Simulation summary

## AlSbO4 (space group #109), start: r²SCAN
G₀W₀@r²SCAN results
min. Eg^dir (G0W0, r2SCAN start): 4.35 eV
direct QP gap minus fundamental QP gap (G_0W_0 from r2SCAN): 0.00 eV

## WMoSe4 (tungsten molybdenum selenide) (space group #25), start: r²SCAN
G₀W₀@r²SCAN results
min. Eg^dir (G0W0, r2SCAN start): 1.86 eV
direct QP gap minus fundamental QP gap (G_0W_0 from r2SCAN): 0.28 eV
experiment: WMoSe4 (alloy, P63/mmc): smallest direct gap 1.6 eV (80 K, reflectance)

## ScSbO3 (space group R-3)
G₀W₀@r²SCAN results
min. Eg^dir (G0W0, r2SCAN start): 5.80 eV
direct QP gap minus fundamental QP gap (G_0W_0 from r2SCAN): 0.88 eV

## AuScO2 (space group P63/mmc), start: r²SCAN
G₀W₀@r²SCAN results
min. Eg^dir (G0W0, r2SCAN start): 3.36 eV
direct QP gap minus fundamental QP gap (G_0W_0 from r2SCAN): 0.00 eV

## wurtzite InP (space group #186), start: r²SCAN
G₀W₀@r²SCAN results
min. Eg^dir (G0W0, r2SCAN start): 1.46 eV
direct QP gap minus fundamental QP gap (G_0W_0 from r2SCAN): 0.00 eV
experiment: InP (P63mc): band gap 1.42 eV (nanostructure, 300 K, photoluminescence)

## CsCaCl3 (cesium calcium chloride) (space group #194)
G₀W₀@r²SCAN results
min. Eg^dir (G0W0, r2SCAN start): 8.73 eV
direct QP gap minus fundamental QP gap (G_0W_0 from r2SCAN): 0.00 eV

## B2As (space group #12), start: r²SCAN
G₀W₀@r²SCAN results
min. Eg^dir (G0W0, r2SCAN start): 2.73 eV
direct QP gap minus fundamental QP gap (G_0W_0 from r2SCAN): 0.23 eV

## BeCN2 (space group #122), start: r²SCAN
G₀W₀@r²SCAN results
min. Eg^dir (G0W0, r2SCAN start): 7.29 eV
direct QP gap minus fundamental QP gap (G_0W_0 from r2SCAN): 0.06 eV

## Lu3YAc4O12 (lutetium yttrium actinium oxide) (space group #2), start: r²SCAN
G₀W₀@r²SCAN results
min. Eg^dir (G0W0, r2SCAN start): 6.25 eV
direct QP gap minus fundamental QP gap (G_0W_0 from r2SCAN): 0.00 eV